| crystal | space group | case | experimental value | method | result |
|---|---|---|---|---|---|
| In4AuSb | R-3m | - | - | v2-sregTM | density of states within about 0.4 eV of the Fermi energy 0.420 states/eV per atom |
| Pt6FeCr | P4/mmm | Mn-on-Fe substitution, substitution level 1/4 | - | r2SCAN meta-GGA | density of states within about 0.4 eV of the Fermi energy 0.916 states/eV per atom; spin polarization near the Fermi level 33.36 %; total spin magnetic moment of the cell 32.21 Bohr magnetons; maximum spin magnetic moment on a single atom 4.087 Bohr magnetons |
| CuCo2Ru | P4/mmm | - | - | MS0 | density of states within about 0.4 eV of the Fermi energy 0.589 states/eV per atom; spin polarization near the Fermi level -4.14 %; maximum spin magnetic moment on a single atom 2.076 Bohr magnetons |
| Ni6CuAgGa4 | I4/mmm | +1% biaxial strain in the (100) plane | - | DFT (PBEsol) | density of states within about 0.4 eV of the Fermi energy 0.509 states/eV per atom; E_strained − E_unstrained 2.126 meV per atom; average in-plane normal stress (+ tensile, − compressive) 2.698 GPa |
| Au4V | C2/m | +3.6% shear deformation between [010] and [100] | unstrained Au4V (I4/m): ordered moment 1 μB (for V, pulsed-field magnetization) | PBEsol+SOC | density of states within about 0.4 eV of the Fermi energy 0.780 states/eV per atom; maximum spin magnetic moment on a single atom 2.004 Bohr magnetons; highest atom-resolved orbital moment m_L in absolute value 0.075 Bohr magnetons |
| Mo6ZrHfN8 | Fmmm | - | - | OFR2 | density of states within about 0.4 eV of the Fermi energy 0.554 states/eV per atom |
| SnCoTi4 | P4/mcc | - | - | SCAN+rVV10 | density of states within about 0.4 eV of the Fermi energy 1.220 states/eV per atom |
| SnNbS2Se2 | P-3m1 | vanadium-on-Sn substitution, substitution level 1/4 | - | r2SCAN meta-GGA | density of states within about 0.4 eV of the Fermi energy 0.361 states/eV per atom; maximum spin magnetic moment on a single atom 1.590 Bohr magnetons |
| TiTaV2O6 | R3 | - | - | DFT (PBEsol) | density of states within about 0.4 eV of the Fermi energy 0.479 states/eV per atom; spin polarization near the Fermi level 34.31 %; maximum spin magnetic moment on a single atom 1.378 Bohr magnetons |
| Sc3Sb2Te | P63/mmc | - | - | DFT (PBEsol) | density of states within about 0.4 eV of the Fermi energy 0.406 states/eV per atom |
| Zr7C3N4 | Cm | F substituting for N (site 2 of 4), 1 in 12 | - | HSE06 hybrid DFT | density of states within about 0.4 eV of the Fermi energy 0.207 states/eV per atom |
| Ir4La3P4 | Immm | neutral La vacancy (14-fold site), supercell size: 33 atoms | - | DFT (PBEsol) | density of states within about 0.4 eV of the Fermi energy 0.446 states/eV per atom |